Computed values

* amorphous Sr37Al33Si30 oxide: r2SCAN+rVV10 (remark: a learned potential made the glass) mean Born charge (Al) 2.53 e, mean Born charge (O) -1.79 e, mean Born charge (Si) 2.99 e, mean Born charge (Sr) 2.41 e
* MoRu3Si4 (R3): SevenNet-l3i5 (machine-learned potential) volume 13.6 Å³/atom
* hexagonal aluminum oxide (Al5O8) (P6_3mc): DFT-HSE06 sizes of the largest moments within atomic spheres (O) 0.29 μB
* trigonal intermetallic ScSn2Bi3 (P3m1): r2SCAN+rVV10 energy of formation -0.25 eV/atom
* monoclinic SrTeS2 (C2/c): r2SCAN+rVV10 distance to the next valence band 0.00 eV
* monoclinic intermetallic Sr3Sc2Bi4 (C2/m), holes: r2SCAN with spin–orbit coupling (remark: The undoped crystal's own electrons and holes change the coefficient by 10 μV/K or more up to 10¹⁸ per cm³ at 300 K, up to 10²⁰ at 600 K and up to 10²⁰ at 900 K, and the second set's often at heavier doping and lower temperature too. Those values hang on the gap, and on giving electrons and holes the same relaxation time. r2SCAN usually makes a gap too narrow) highest power factor over relaxation time (300 K) 5.1 ×10¹⁰ W/(m K² s), highest power factor over relaxation time (600 K) 9.9 ×10¹⁰ W/(m K² s), highest power factor over relaxation time (900 K) 12 ×10¹⁰ W/(m K² s)
* La2YAg (P4mm): DFT-r2SCAN mean Bader charge (La) 0.31 e, mean Bader charge (Y) 0.99 e, mean Bader charge (Ag) -1.57 e
* tetragonal zinc manganese oxide (Zn2MnO4) (P4_322), 600 K: r2SCAN+U cubic forces at classical thermal displacements percent of harmonic 21, four phonon percent of heat carrying phonons scattering 10, tunnelling percent of conductivity 12
* tetragonal intermetallic Fe2NiPt4Cu (P4mm): DFT-r2SCAN quadrupole coupling size (Cu) 3.58 MHz, highest NQR line (Cu) 1.79 MHz
* cubic yttrium gold antimonide (Y3Au3Sb4) (I-43d), electrons as charge carriers: r2SCAN with spin–orbit coupling (remark: The undoped crystal's own electrons and holes change the coefficient by 10 μV/K or more up to 10¹⁸ per cm³ at 600 K and up to 10¹⁹ at 900 K, and the second set's often at heavier doping and lower temperature too. Those values hang on the gap, and on giving electrons and holes the same relaxation time. r2SCAN usually makes a gap too narrow. HSE06 gives these bands a gap of 0.86 eV) Seebeck coefficient at 600 K (doping 1e+18 per cm³) -551 μV/K, Seebeck coefficient at 600 K (doping 1e+19 per cm³) -367 μV/K, Seebeck coefficient at 600 K (doping 1e+20 per cm³) -196 μV/K, Seebeck coefficient at 600 K (doping 1e+21 per cm³) -57 μV/K
* monoclinic hafnium zirconium titanium selenide (Hf3ZrTiSe10) (Cm), 2D slab, 1 monolayer: HSE06+D3 cleavage energy 0.25 J/m2
* triclinic barium manganese tin fluoride (BaMnSn2F8) (P-1): r2SCAN+U+rVV10 elastic constant (C11) 63.2 GPa, elastic constant (C12) 28.2 GPa, elastic constant (C13) 9.4 GPa, elastic constant (C22) 63.5 GPa, elastic constant (C23) 23.9 GPa, elastic constant (C33) 67.2 GPa
* ZrAu (P4/nmm): DFT-r2SCAN interband ε2 (3 eV) 16, interband ε2 (5 eV) 9.6
* tetragonal intermetallic Cr8Ru (I4/mmm): DFT-r2SCAN net moment 0.00 μB/atom
* Au2Ag2SnSb (I4mm): DFT-HSE06 (remark: without LO-TO splitting) top optical phonon 138 cm-1
* cubic intermetallic VMnPtGa (F-43m): DFT-r2SCAN electrons per atom (filled shells, Ga 4s) 1.3, band centre from the Fermi level (filled shells, Ga 4s) -7.30 eV, electrons per atom (filled shells, Ga 4p) 2.7, band centre from the Fermi level (filled shells, Ga 4p) -3.68 eV
* triclinic CaMo2O5(SeO3)2 (P-1): r2SCAN+rVV10 electron mass (at 5° from a) 3.0 m_e, electron mass (at 2° from the normal to the ac plane) 28 m_e, electron mass (along c) 32 m_e
* CuAl (P42/mmc): AM05 volume 13.0 Å³/atom; vs experimental value: CuAl (C2/m): volume 14.03 Å³/atom (diffraction)
* orthorhombic strontium magnesium hafnium sulfide (Sr2MgHfS5) (Cmc2_1): DFT-r2SCAN bulk modulus 41 GPa
* Sc4PdGe3 (Pmm2): DFT-r2SCAN volume 19.2 Å³/atom
* Ca2GeO4 (Pnma), Ge 3d5/2 core level: DFT-HSE06 binding energy from the valence band top 27.85 eV
* monoclinic lead phosphide (PbP7) (P2_1/c): DFT-r2SCAN electronic permittivity by r2SCAN 11.94
* Y5Au2Bi (I4/mcm): DFT-r2SCAN interband ε2 (0.5 eV) 45, interband ε2 (0.75 eV) 43, interband ε2 (1 eV) 35, interband ε2 (1.25 eV) 26, interband ε2 (1.5 eV) 19, interband ε2 (2 eV) 12
* monoclinic CsBeBrCl2 (Cc), uniaxial strain ε = -2.4% along [100]: DFT-r2SCAN energy relative to the unstrained cell 1.146 meV/atom, uniaxial stress, positive in tension -0.512 GPa